First-principles data

compound	case	measured	theory	calculated band gap [eV]
α-divanadium pentoxide	+1.5% biaxial strain in the (100) plane	unstrained V2O5 (Pmmn): optical gap = 2.31 eV (powder, diffuse reflectance)	r²SCANh	3.17